Calculated properties

Task: estimate the r²SCAN result for NiRhP (space group P4/nmm).
Answer: temperature coefficient of resistivity at 300 K 0.37 % per K, resistivity ρ at T = 77 K 3.2 μΩ cm, ρ_wire (8 nm, 300 K, best of three axes) 60 μΩ cm, current-weighted MFP at 300 K 17 nm, Drude momentum relaxation time at 300 K 25 fs and electronic thermal conductivity from the Wiedemann–Franz law at 300 K 38 W m⁻¹ K⁻¹

Q: What does HSE06 give for SrPbF6 (space group R-3)?
A: The cell volume per atom is 22.2 Å³ per atom.
In experiments on SrPbF6 (P42/mmc), the volume is 15.20 Å³/atom (diffraction).

Task: estimate the r²SCAN result for MoPd4 (space group R-3m).
Answer: lowest optical phonon frequency at Γ (imaginary shown as negative) 54.12 1/cm

Q: What does r²SCAN+rVV10 give for glassy Sb-Te-Ge (37 at.% Te and 25 at.% Ge, balance Sb) (remark: a learned potential made the glass; its conductivities tend to be high)?
A: The Cahill–Pohl κ_min at 300 K is 0.29 W m⁻¹ K⁻¹, the Cahill-Pohl minimum thermal conductivity at high temperature is 0.29 W m⁻¹ K⁻¹, the longitudinal sound velocity is 2.55 km s⁻¹ and the transverse sound speed c_T is 1.39 km s⁻¹.

Q: What does r²SCAN+rVV10 give for CsK2Sr2Cl7 (space group C2/m)?
A: The distance to the convex hull is 88 meV/atom, the cohesive energy is 3.85 eV per atom and the density is 2.50 g/cm³.

Q: What does r²SCAN give for Pt substituting for Au (Pt_Au) (next to 9 Au and 3 Cu) in Au3Cu2 (space group R-3m) (1 out of 21)?
A: The lattice parameter a is 2.855 Å, the c-axis lattice parameter is 32.60 Å, the average bond length at the dopant site (12 nearest neighbors) is 2.813 Å and the per-atom volume change ΔV/V_0 is -0.496 %.

Q: What does r²SCAN+rVV10 with HSE06 band edges give for a PaAs(100)/BaO2(001) stack (remark: this method failed a lab check: a barrier's change between two metals on one substrate)?
A: The electron barrier height is 2.66 eV and the hole barrier height is 1.19 eV.

Task: estimate the r²SCAN+U result for a double perovskite Y2NiMnO6(010) slab (outermost layer O, subsurface O and Y).
Answer: Δz of surface O (positive away from the slab center) -0.22 Å

Task: estimate the r²SCAN result for SrIrIn2 (space group Cmcm).
Answer: N_4d(E_F) of Sr in states/(eV·Sr atom) 0.32, N_5d(E_F) of Ir in states/(eV·Ir atom) 0.49, N_5s(E_F) of In in states/(eV·In atom) 0.052 and N_5p(E_F) of In in states/(eV·In atom) 0.45

Task: estimate the r²SCAN result for La5RuGe2 (space group Pbam).
Answer: optical dielectric constant (real part, 633 nm) 2.8 and imaginary part of the dielectric constant at a wavelength of 633 nm 19

Task: estimate the HSE06 with spin-orbit coupling result for Bi2PTe3IBr2 (space group Cm).
Answer: HSE06 spin-splitting energy ΔE at the CBM 182 meV, linear spin-splitting coefficient at the conduction band minimum (HSE06) 2.60 eV Å, relative weight of the Rashba component in the HSE06 conduction-band-edge spin texture 99 %, proportion of conduction band edge spin polarization along one axis, HSE06 hybrid functional 61 %, HSE06 overall share of conduction-band-edge spins along a single axis 61 % and HSE06 VBM valley splitting 0.000 meV

Q: What does r²SCAN give for a Pd5Ge(20-3) slab (space group C2/m)?
A: The surface energy γ is 1.54 J/m^2.

Q: What does r²SCAN give for PaGeO4Cl (space group C2/m)?
A: The distance to the convex hull is 40 meV/atom, the cohesive energy is 5.95 eV per atom, the density is 5.92 g/cm³ and the formation energy per atom including spin-orbit coupling is -2.690 eV per atom.

Task: estimate the r²SCAN result for Zr5Fe4Cu (space group P4/mmm).
Answer: mean atoms-in-molecules (AIM) charge on Zr 1.23 e, mean atoms-in-molecules (AIM) charge on Fe -1.24 e and mean atoms-in-molecules (AIM) charge on Cu -1.20 e

Task: estimate the r²SCAN result for Na2MoO2F4 (space group P2_1/c).
Answer: distance to the convex hull 0.0 meV/atom, cohesive energy 4.63 eV per atom and density 3.27 g/cm³

Q: What does r²SCAN+rVV10 give for FrRbCu2Po2 (space group Cm)?
A: The mean atoms-in-molecules (AIM) charge on Fr is 0.72 e, the mean atoms-in-molecules (AIM) charge on Rb is 0.78 e, the mean atoms-in-molecules (AIM) charge on Cu is 0.02 e and the mean atoms-in-molecules (AIM) charge on Po is -0.77 e.

Q: What does r²SCAN+rVV10 give for a film of KrF2(112) on PbZrO3(100)?
A: The ideal work of separation is 2.56 J/m^2, the shortest nearest-neighbour distance across the interface is 2.00 Å and the interfacial dipole is 3.74 eV.

Task: estimate the r²SCAN result for a self-trapped hole in SrGaTaO5 (space group C2/c).
Answer: trapping energy 0.84 eV, height of the level above the top of the valence band 2.33 eV and structural distortion energy ΔE_dist 1.49 eV

Q: What does r²SCAN give for LaH2At (space group Pmmn)?
A: The formation energy from the elements is -0.98 eV per atom.

Task: estimate the r²SCAN result for V2IrPd (space group P4/mmm).
Answer: N_3d(E_F) of V in states/(eV·V atom) 0.99, N_5d(E_F) of Ir in states/(eV·Ir atom) 0.35 and N_4d(E_F) of Pd in states/(eV·Pd atom) 0.14

Q: What does r²SCAN give for ordered Ga0.2Al0.8Sb (space group Imm2)?
A: The magnetic moment is 0.00 Bohr magnetons per atom.

Q: What does PBEsol-1/2 give for BaSr2I6 (space group C2/c)?
A: The electronic gap at the PBEsol-1/2 level is 5.69 eV.

Q: What does r²SCAN give for Ti8MoAl2 (space group C2/m)?
A: The Drude plasma energy ħΩ_p is 1.55 eV, the v_F,rms is 1.59 ×10⁵ m/s, the resistivity–mean free path product (ρλ) is 36.4 ×10⁻¹⁶ Ω m², the lowest Drude plasma frequency is 1.46 eV, the ω_p,max is 1.68 eV and the ρ_0λ along the best axis is 32.2 ×10⁻¹⁶ Ω m².

Task: estimate the the study of a defect (r²SCAN, against HSE06's band edges) result for interstitial H in zinc-blende InAs (space group F-43m).
Answer: defect formation energy at mid-gap under the most favorable growth conditions 1.31 eV

Task: estimate the r²SCAN result for ZrNi5Si (space group P4/mmm).
Answer: ε_2^inter(3 eV) 16 and ε_2^inter(5 eV) 10

Task: estimate the PET-OMAD-S (machine-learned potential) result for La4Y3AlO12 (space group P-1) (+2.4% biaxial strain in the (100) plane, other dimensions held).
Answer: strain energy E_s 14.04 meV/atom and mean biaxial stress (tension positive) 6.227 GPa

Q: What does r²SCAN+rVV10 give for IrBi2 (space group P21/c)?
A: The cell volume per atom is 24.7 Å³ per atom.

Task: estimate the r²SCAN result for TaPd8Al2 (space group C2/m).
Answer: DOS at the Fermi level 0.46 per eV per atom

Q: What does r²SCAN+rVV10 give for KZnSb (space group P63/mmc)?
A: The F_vib(50 K) is 21 meV/atom, the F_vib(100 K) is 14 meV/atom, the F_vib(200 K) is -13 meV/atom, the F_vib(298 K) is -52 meV/atom, the F_vib(600 K) is -215 meV/atom and the F_vib(1000 K) is -490 meV/atom.

Q: What does r²SCANh give for Hg4ZnS4Te (space group Imm2)?
A: The calculated minimum direct band gap is 0.193 eV.

Task: estimate the r²SCAN+D3(BJ)-ATM result for a neutral F vacancy (2-fold site) in BaAg2IrF8 (space group P2/m) (36-atom cell) (remark: doubtful: the average over energy may be far from the value at the Fermi level itself, and can even change the other way).
Answer: density of states within about 0.4 eV of the Fermi energy 0.265 states/eV per atom

Task: estimate the r²SCAN with HSE06 band edges result for interstitial H in GaAl3As4 (space group P-43m) (in the growth that favours it most).
Answer: formation energy in the +1 charge state with the Fermi level at the valence band maximum 1.11 eV and formation energy in the -1 charge state with the Fermi level at the valence band maximum 3.16 eV